Experimentally, NaCl (Fm-3m) has a band gap of 8.6 eV (NaCl structure). At the G₀W₀@r²SCAN level, rock-salt NaCl (start: r²SCAN) shows a lowest direct QP gap from one-shot GW starting from r2SCAN of 8.71 eV and a direct QP gap minus fundamental QP gap (G_0W_0 from r2SCAN) of 0.00 eV.
According to G₀W₀@r²SCAN, monoclinic Ca4YO(BO3)3 (Cm) has a lowest direct QP gap from one-shot GW starting from r2SCAN of 7.37 eV and a direct QP gap minus fundamental QP gap (G_0W_0 from r2SCAN) of 0.00 eV.
According to G₀W₀@r²SCAN, orthorhombic KH2AsO4 (Fdd2) has a lowest direct QP gap from one-shot GW starting from r2SCAN of 7.73 eV and a direct QP gap minus fundamental QP gap (G_0W_0 from r2SCAN) of 0.00 eV.
At the G₀W₀@r²SCAN level, hexagonal K4Ca3(CO3)5 (P-62m) shows a lowest direct QP gap from one-shot GW starting from r2SCAN of 8.19 eV and a direct QP gap minus fundamental QP gap (G_0W_0 from r2SCAN) of 0.03 eV.
At the G₀W₀@r²SCAN level, orthorhombic NaCaSbTe3 (Imm2) shows a lowest direct QP gap from one-shot GW starting from r2SCAN of 0.47 eV and a direct QP gap minus fundamental QP gap (G_0W_0 from r2SCAN) of 0.06 eV.
At the G₀W₀@r²SCAN level, orthorhombic Ca4NH5 (Immm) shows a lowest direct QP gap from one-shot GW starting from r2SCAN of 3.07 eV and a direct QP gap minus fundamental QP gap (G_0W_0 from r2SCAN) of 0.03 eV.
Measurements on Na2Nb4O11 (C2/c) find a band gap of 3.6 eV (powder). At the G₀W₀@r²SCAN level, orthorhombic Na2Nb4O11 (Cmm2) shows a lowest direct QP gap from one-shot GW starting from r2SCAN of 4.60 eV and a direct QP gap minus fundamental QP gap (G_0W_0 from r2SCAN) of 1.01 eV.
According to G₀W₀@r²SCAN, LaYGeI2 (R3m) (start: r²SCAN) has a lowest direct QP gap from one-shot GW starting from r2SCAN of 1.07 eV and a direct QP gap minus fundamental QP gap (G_0W_0 from r2SCAN) of 0.20 eV.
At the G₀W₀@r²SCAN level, cubic RbAu (Pm-3m) (start: r²SCAN) shows a lowest direct QP gap from one-shot GW starting from r2SCAN of 3.08 eV and a direct QP gap minus fundamental QP gap (G_0W_0 from r2SCAN) of 1.54 eV.
According to G₀W₀@r²SCAN, BaZnO2 (P3121) has a lowest direct QP gap from one-shot GW starting from r2SCAN of 4.41 eV and a direct QP gap minus fundamental QP gap (G_0W_0 from r2SCAN) of 0.02 eV.
According to G₀W₀@r²SCAN, tetragonal ordered Ga0.5Al0.5As (P-4m2) has a lowest direct QP gap from one-shot GW starting from r2SCAN of 2.26 eV and a direct QP gap minus fundamental QP gap (G_0W_0 from r2SCAN) of 0.00 eV.
Measurements on Zr0.5Ti0.5O2 (alloy, Pbcn) find a band gap of 3.65 eV (diffuse reflectance at room temperature). At the G₀W₀@r²SCAN level, monoclinic ordered Zr0.5Ti0.5O2 (P2/c) shows a lowest direct QP gap from one-shot GW starting from r2SCAN of 5.31 eV and a direct QP gap minus fundamental QP gap (G_0W_0 from r2SCAN) of 0.34 eV.